formula & symmetry & system & theory & remark & result & experiment \\
\hline
Ca$_{2}$Cu$_{2}$Sn$_{3}$ & Cmcm, no. 63 & - & DFT-r2SCAN & - & abs. cross section per particle volume (small sphere in water, 400–700 nm) 13 μm²/μm³; abs. cross section per particle volume (small sphere in water, 700–1350 nm) 7.6 μm²/μm³ & - \\
CaMg4Pd5 & P4/mmm & - & DFT-r2SCAN & - & interband imaginary permittivity ε″ at 3 eV 6.1; interband imaginary permittivity ε″ at 5 eV 4.0 & - \\
beta-LiSn & - & - & DFT-r2SCAN & - & stiffness matrix element C$_{11}$ 71.2 GPa; stiffness matrix element C$_{12}$ 19.8 GPa; stiffness matrix element C$_{13}$ 23.6 GPa; stiffness matrix element C$_{33}$ 78.9 GPa; stiffness matrix element C$_{44}$ 21.7 GPa; stiffness matrix element C$_{66}$ 8.1 GPa & - \\
TiSnGeO$_{6}$ & P-31c, no. 163 & p-type carriers & HSE06 + SOC & - & max. power factor/τ (T = 600 K) 29 ×10¹⁰ W/(m K² s); max. power factor/τ (T = 900 K) 38 ×10¹⁰ W/(m K² s) & - \\
Fm-3m BaS (100)/P4/nmm Bi$_{2}$OS$_{2}$ (001) interface & - & - & r²SCAN+rVV10 & - & work of separation 0.39 J m⁻²; shortest film–substrate distance 3.36 angstrom; interfacial dipole shift -0.64 eV & - \\
ZrRu2IrB & P4/mmm & - & DFT-r2SCAN & - & electric field gradient V$_{zz}$ at Zr 0.52 ×10²¹ V/m²; quadrupole asymmetry parameter for zirconium 0.00; magnitude of the Zr quadrupole coupling constant 2.23 MHz; highest NQR transition frequency for Zr 0.668 MHz & - \\
MgNiO$_{2}$ & I4$_{1}$/amd, no. 141 & ε$_{biax}$ = +2% in the (001) plane & rigid-ion Morse (force field) & not the ground state; without LO-TO splitting & highest phonon wavenumber at q = 0 (without LO–TO splitting) 662 cm⁻¹ & - \\
CuCdAlS3 & Cm & - & optB88-vdW & doubtful & direction-averaged hole mass m$_{h}$ (harmonic mean) 0.506 m_e & - \\
Y$_{4}$Pd$_{3}$Al$_{16}$ & P4/mmm, no. 123 & - & DFT-r2SCAN & - & principal plasma energy ratio ħω_p,mid/ħω_p,max 1; solar-weighted absorptance of a planar surface 42 %; T$_{vis}$ (daylight, 10 nm thick film) 16 %; −Re(ε)/Im(ε) at a wavelength of 633 nm 0.00; R at 633 nm 57 %; absolute reflectance anisotropy between polarizations at 633 nm 2 points & - \\
strontium orthostannate & P4$_{2}$/ncm, no. 138 & Cd$_{\mathrm{Sn}}$ center, 1-in-4 replacement & DD-r²SCANH & doubtful: the moment doesn't fit the electron count, so bands are partly filled on this k-mesh & theoretical widest DOS gap near the Fermi level E$_{F}$ 3.168 eV; theoretical highest occupied to lowest unoccupied eigenvalue gap 0.000 eV; total magnetization of the cell 1 μB; maximum local spin moment 0.244 μB & undoped Sr2SnO4 (Cmce): optical gap 4.6 eV (roughly, at an unstated temperature, by optical absorption) \\
Hf$_{3}$ZrMn$_{2}$GaSb$_{2}$ & Amm2, no. 38 & - & DFT-HSE06 & not the ground state & net spin moment 0.78 μB per atom & - \\
Sc$_{3}$Al & Pm-3m, no. 221 & - & vdW-DF2 & - & elastic stiffness c44 46.30 GPa; polycrystalline Poisson's ratio ν (Hill average) 0.243; longitudinal sound speed in the polycrystalline material 6.123 km s⁻¹; transverse wave speed c$_{T}$ in a polycrystalline solid 3.569 km s⁻¹; θ$_{D}$ from elastic constants 420.3 K & - \\